DFT results

Task: estimate the M08-SO result for ordered Cd0.25Zn0.75O in #38.
Answer: computed minimum direct energy gap 4.484 eV
Measurements on Cd0.25Zn0.75O (alloy, P63mc) find a band gap of 2.46 eV (film, near-band-edge luminescence).

Task: estimate the optB88-vdW result for BaSrSn2Se4 in #10.
Answer: computed minimum direct energy gap 1.154 eV

Task: estimate the r2SCANh+SOC result for BaGa2O4 in P6322.
Answer: computed minimum direct energy gap 4.532 eV

Task: estimate the DFT-LDA result for the (10-10) surface of MgAgCl3 in P-31m (5.7 Å film).
Answer: computed minimum direct energy gap 3.302 eV

Q: What does HSE give for Cs2TlInCl4 in #10?
A: The computed minimum direct energy gap is 3.954 eV.

Q: What does DD-r2SCANH give for RbNa2Tl3I6 in #12?
A: The computed minimum direct energy gap is 4.436 eV.

Q: What does DD-r2SCANH+SOC give for Rb2ZrCl2I4 in C2/m (+1% biaxial strain in the (001) plane)?
A: The computed minimum direct energy gap is 4.089 eV.

Task: estimate the HSE result for AgCd2GaSe4 in #82.
Answer: computed minimum direct energy gap 1.281 eV
Experimentally, AgCd2GaSe4 (Pmn21) has a band gap of 1.7 eV (293 K, optical absorption edge).

Q: What does ωB97X give for YZrTaO6 in #102?
A: The computed minimum direct energy gap is 10.30 eV.

Q: What does DFT-LDA give for K2CaCdP2 in #115?
A: The computed minimum direct energy gap is 1.173 eV.

Task: estimate the mBEEF result for SrSiTeO6 in #188 (constrained to the BaSiTeO6 lattice).
Answer: computed minimum direct energy gap 4.013 eV

Task: estimate the r²SCAN result for SrGeBr6 in R-3m.
Answer: computed minimum direct energy gap 0.958 eV

Q: What does DD-r2SCANH give for B3N2As in #119 (ε_[110] = +0.75%, uniaxial)?
A: The computed minimum direct energy gap is 2.093 eV.

Q: What does HSE give for a film, in (001) orientation, of lithium ytterbium oxide (approximately 7 Å thick) (remark: doubtful; 4f levels left out)?
A: The computed minimum direct energy gap is 4.037 eV.

Q: What does GGA-PBEsol give for Li2S in Pnma (-1.5% biaxial strain in the (100) plane, other dimensions held)?
A: The computed minimum direct energy gap is 3.947 eV.

Task: estimate the v2-sregTM result for InPbI2Br in #8.
Answer: computed minimum direct energy gap 1.745 eV

Task: estimate the BEEF-vdW result for As3PSe6 in #6.
Answer: computed minimum direct energy gap 0.434 eV

Task: estimate the HSE result for ordered In0.2Ga0.8P in #160 (ε_[0001] = -1%, uniaxial).
Answer: computed minimum direct energy gap 1.966 eV

Q: What does HSE give for wolframite-type gallium orthotantalate in #13 ((001)-plane biaxial strain: +1.2%)?
A: The computed minimum direct energy gap is 5.401 eV, the E_strained − E_unstrained is 3.479 meV per atom and the mean in-plane stress (negative in compression) is 4.288 GPa.

Task: estimate the WC result for thallium lead trichloride in #62.
Answer: computed minimum direct energy gap 3.094 eV

Task: estimate the r2SCAN+D3(BJ) result for Cd4Zn3S5Te2 in #160 (at 1.5 GPa) (remark: doubtful: the gap is so narrow that the bands may be crossed or inverted).
Answer: computed minimum direct energy gap 0.019 eV

Q: What does HSEsol give for GaAl2P2Sb in #44 (constrained to the GaAl2P2As lattice)?
A: The computed minimum direct energy gap is 1.375 eV.

Q: What does RS-DDH give for C10H24P2O4 in #12 (ε_[001] = +1%, uniaxial)?
A: The computed minimum direct energy gap is 7.095 eV.

Q: What does HSE give for Ag2CdGeTe2Se2 in C2 (-0.75% biaxial strain in the (100) plane)?
A: The computed minimum direct energy gap is 0.740 eV, the E_strained − E_unstrained is 0.481 meV per atom and the mean in-plane stress (negative in compression) is -0.352 GPa.